Simulation summary

Calculations on the (110) facet of half-Heusler titanium cobalt antimonide (top layer TiCoSb, then TiCoSb, from the bulk band edges) with DFT (r2SCAN) yield a surface ionisation energy of 4.6 eV.
Calculations on rhombohedral C3NbTa2V (space group No. 160) with PET-OMat-S (machine-learned potential) (remark: without LO-TO splitting) yield an ω_max(Γ) of 692 cm^-1.
Calculations on cubic SiGe(110) with a cubic GaP(110) overlayer with r²SCAN+rVV10 yield an interfacial work of separation of 2.57 J m⁻², a closest approach of atoms across the junction of 2.28 Å and an interface dipole of -0.14 eV.
With DFT (r2SCAN), we obtain for rhombohedral Ag6Zn (space group No. 166) a bare Drude plasma energy of 8.82 eV, a lowest principal unscreened plasma frequency of 8.53 eV, a plasmonic figure of merit −ε′/ε″ at 633 nm of 11, a solar absorptance of an opaque sample of 7 %, a light transmittance τ_v of a 10 nm layer of 54 % and a spectral width of the hyperbolic regime of 0.00 eV.
Calculations on an oxygen vacancy (V_{O}) in monoclinic BiO9Ta3 (space group No. 11) (site multiplicity 2, Wyckoff letter e, coordinates 0.09 0.25 0.98) with DD-RSH-CAM (remark: further charges may be stable; By its imaginary polar vibration the perfect crystal would distort at 0 K, and these numbers are for the undistorted form) yield a trap level E_t − E_v (+1/+2) of 4.84 eV and a trap depth E_c − E_t (+1/+2) of 0.20 eV.
Calculations on tetragonal Al5Pd2Pt (space group No. 139) with hybrid DFT (HSE06) (remark: without LO-TO splitting) yield an ω_max(Γ) of 358 cm^-1.
With DFT (r2SCAN), we obtain for monoclinic Cr2Na2S6Ti (space group No. 12) (calculated at 600 K) a median mean free path of heat-carrying phonons of 6.9 nm, a median phonon group velocity (heat-carrying modes) of 3.0 km s⁻¹ and a median relaxation time τ of the heat carriers of 2.3 ps.
Calculations on SrMg2In4 (space group I4/mmm) with DFT (r2SCAN) yield a shear elastic modulus of 11.2 GPa, a Young's modulus of 30.7 GPa, a Poisson coefficient of 0.38, a density of 5.44 g/cm3, a bulk modulus of 41.5 GPa and a Ranganathan–Ostoja-Starzewski anisotropy index of 3.2.
With r²SCAN with spin–orbit coupling, we obtain for monoclinic S6SnTe2 (space group No. 12) (remark: The undoped crystal's own electrons and holes change the coefficient by 10 μV/K or more up to 10¹⁸ per cm³ at 600 K and up to 10¹⁹ at 900 K, and the second set's often at heavier doping and lower temperature too. Those values hang on the gap, and on giving electrons and holes the same relaxation time. r2SCAN usually makes a gap too narrow. HSE06 gives these bands a gap of 1.13 eV) an electrical conductivity per relaxation time σ/τ of the undoped material at 600 K of 0.0042 ×10¹⁸ per Ω m s and an electrical conductivity per relaxation time σ/τ of the undoped material at 900 K of 0.10 ×10¹⁸ per Ω m s.
Calculations on the (013) facet of orthorhombic NbPt2 (space group No. 71) with DFT (r2SCAN) yield a surface energy of 2.3 J m⁻².
With r²SCAN+U, we obtain for triclinic CaF6V (space group No. 2) a dE_g/dP of 2.9 meV/GPa, a theoretical slope of E_g versus the natural logarithm of volume of -0.01 eV, a theoretical direct band gap deformation potential ∂E_g,dir/∂ln V of -0.50 eV, a log-log slope of magnetic moment versus volume of -0.01 and a bulk modulus of 4.8 GPa.
With DFT (r2SCAN), we obtain for tetragonal Cu2MgNd2 (space group No. 127) a mean on-site interatomic force constant (IFC) for Nd of 71 N/m, a mean on-site interatomic force constant (IFC) for Mg of 46 N/m and a mean on-site interatomic force constant (IFC) for Cu of 52 N/m.
Calculations on orthorhombic Cu2Ni5Rh (space group No. 71) with DFT (r2SCAN) yield a μ_Rh of 0.67 Bohr magnetons.
Calculations on monoclinic CuMnO2 with r²SCAN+U yield a volume of 12 Å³ per atom. Measurements on it find a volume of 11.38 Å³/atom (diffraction).
Calculations on monoclinic AgKPRb (space group No. 11) with DFT (PBEsol) (remark: doubtful: two programs disagree under PBEsol) yield a harmonic mean of the directional hole effective masses of 1.954 m₀.
With r²SCAN+rVV10, we obtain for monoclinic F2NiS6 (space group No. 12) an average spin moment per Ni atom including induced moments of 2 Bohr magnetons.